At the r²SCAN level, VHfB$_{4}$ (Immm) shows a density of states at the Fermi level of 0.26 per eV per atom. According to r²SCAN, Ho4Si2O7S3 (I41/amd) has a S 3p orbital occupancy per atom of 4.8 and an occupied S 3p band center relative to the valence band maximum of -1.71 eV. At the r2SCAN shifted to the HSE06 gap+SOC level, MgAtBr (C2/m) shows a refractive index at 589 nm for light polarized at 17° to a of 2.13, a n(589 nm) at 39° from c of 2.17 and a real part of the refractive index for E ∥ b at 589 nm of 2.21. At the r²SCAN level, K$_{2}$N$_{2}$Cl (C2/m) shows an E(first peak) − E(first inflection) of 0.5 eV. At the a learned potential level, glassy Al$_{0.65}$Sc$_{0.29}$Si$_{0.06}$O$_{1.53}$ shows a mass density (ρ) of 3.140 g/cm³, a total atomic number density of 84.311 atoms/nm³ and an average cation coordination number of 4.808. At the MACE-MPA-0 (machine-learned potential) level, ScLiO$_{2}$ (I$\bar{4}$2d) shows an elastic constant C$_{44}$ of 40.33 GPa and a Poisson's ratio (Voigt–Reuss–Hill average) of 0.310. According to r2SCAN shifted to the HSE06 gap, MoNpScO$_{6}$ (P4$_{2}$nm) has a theoretical E$_{onset}$ − E$_{g}$ of 0.01 eV, a photon energy at which the direct absorption coefficient reaches 10 μm⁻¹ of 2.00 eV, an α$_{dir}$(589 nm) of 38 per μm and an ideal PCE at 0.5 μm absorber thickness (direct transitions only) of 23.4 %. At the r²SCAN level, Co$_{2}$La$_{5}$Sb (I4/mcm) shows a net magnetic moment μ of 0.00 μ_B/atom. At the r2SCAN+SOC level, CB electrons in SmOBr (P4/nmm) shows a S at carrier concentration 1e+18 cm⁻³ and T = 300 K of -477 uV/K, a S at carrier concentration 1e+19 cm⁻³ and T = 300 K of -286 uV/K, a S at carrier concentration 1e+20 cm⁻³ and T = 300 K of -154 uV/K and a S at carrier concentration 1e+21 cm⁻³ and T = 300 K of -91 uV/K. According to r²SCAN, AgPtZr (I4mm) has a plasma energy of 4.29 eV, an rms electron group velocity at E$_{F}$ of 5.95 ×10⁵ m/s, a ρ$_{0λ}$ product of 16.5 ×10⁻¹⁶ Ω m², a minimum unscreened plasma frequency of 4.14 eV, a plasma frequency along the direction where it is highest of 4.37 eV and a resistivity–mean free path product along the best axis of 16.2 ×10⁻¹⁶ Ω m². According to r2SCAN+rVV10, Mg4InGa3Sb4Se4 (Pm) has a K$_{0}$ of 51 GPa. At the r²SCAN level, RhSm$_{2}$Sr$_{5}$ (R$\bar{3}$m) shows a ⟨ε$_{2}$^inter⟩ (λ = 800–2500 nm) of 27.3, a ⟨σ$_{abs}$⟩/V over the 700–1350 nm band for a small sphere in H₂O of 8.7 μm² per μm³ and a ⟨σ$_{abs}$⟩/V over the 400–700 nm band for a small sphere in H₂O of 38.2 μm² per μm³. At the GGA-PBEsol level, Y2CoNi4Si3 (P-4m2) shows a R(589 nm) of 54.68 %, a n at 589 nm of 2.366, a k (589 nm) of 3.091, a n at 193 nm of 1.909 and a k (193 nm) of 1.917. At the r²SCAN level, InTiRu$_{2}$ (P4/mmm) shows an unscreened Drude plasma frequency ħω_p of 4.30 eV, a minimum principal-axis bare plasma energy ħω_p,min of 2.71 eV, a first (lowest) plasmon energy of 14.25 eV, an opaque-surface solar absorptance α$_{sol}$ of 46 %, a visible light transmittance of a 10 nm film of 16 % and a width of the energy range where the principal components of Re ε differ in sign of 0.28 eV. According to PET-OMat-S (machine-learned potential), Mg$_{5}$S$_{2}$SeTe$_{2}$ (R3m) has a polycrystalline shear modulus in the Voigt-Reuss-Hill approximation of 14.42 GPa, an E$_{VRH}$ of 38.79 GPa, an elastic constant C$_{11}$ of 62.47 GPa, an elastic constant C$_{12}$ of 33.07 GPa, an elastic constant C$_{13}$ of 28.48 GPa and an elastic constant C$_{33}$ of 71.05 GPa. At the r2SCAN+rVV10 level, fcc Pd (110)/cubic BeS (110) (remark: this method failed a lab check: work of separation) shows a work of separation (WoS) of 1.49 J/m². At the r²SCAN level, Y$_{3}$CBi (Cmmm) shows a volume-specific absorption cross-section σ$_{abs}$/V of a small sphere in H₂O (400–700 nm) of 14 μm²/μm³ and a volume-specific absorption cross-section σ$_{abs}$/V of a small sphere in H₂O (700–1350 nm) of 7.8 μm²/μm³. At the r²SCAN level, Hf2O(PO4)2 (Cmce) shows a high-frequency edge of the phonon DOS of 1302 cm⁻¹, a DOS-weighted average phonon frequency ω$_{av}$ of 481 cm⁻¹, a Debye temperature Θ$_{D}$ based on the mean phonon frequency ⟨ω⟩ of 922 K, a widest gap in the phonon density of states of 97 cm⁻¹, a vibrational zero-point energy of 89.4 meV atom⁻¹ and a specific heat capacity at constant volume c$_{V}$ (T = 298 K) of 0.382 J g⁻¹ K⁻¹. At the r²SCAN level, In$_{2}$Hg$_{2}$Sr (I4/mmm) (remark: metallic, and in good metals electrons carry most of the heat) shows an electronic thermal conductivity κ$_{e}$ at 300 K estimated using the Wiedemann-Franz law of 36 W/(m K), a Pugh's ductility index (B/G) of 2.71, a longitudinal wave velocity of 2.78 km/s, a transverse acoustic velocity of 1.38 km/s, a Debye velocity of 1.55 km/s, a characteristic Debye temperature Θ of 153 K and a theoretical minimum κ$_{L}$ of 0.34 W/(m K). According to r²SCAN, Sr$_{3}$Te$_{4}$O$_{11}$ (P$\bar{1}$) has a mean Bader atomic volume of strontium of 16.9 Å3, a mean Bader atomic volume of tellurium of 19.9 Å3 and a mean Bader atomic volume of oxygen of 15.6 Å3. At the GGA-PBEsol level, AlPt$_{2}$Mg (I4/mmm) (keeping the MgPt$_{2}$In lattice) shows a lowest zone-center optical phonon frequency (negative if imaginary) of 48.60 cm⁻¹. According to HSE, ZnCl2 (R-3m) has a theoretical min. direct gap of 5.855 eV. According to rev-vdW-DF2, Sb on the Sn site (11-fold site) in Sn$_{5}$RhLa (P4/mmm) (site fraction 1/20) (remark: doubtful: the cells may differ in a second way, such as a distortion that only some of them made, so their differences needn't come from the stated change) has a N(E) within ~0.4 eV of E$_{F}$ of 0.451 states/eV per atom. According to r2SCAN+rVV10, ZnBa$_{2}$S$_{3}$ (Pnma) has a cell volume per atom of 26.4 Å³ per atom. Experimentally, it has a volume of 26.74 Å³/atom (diffraction).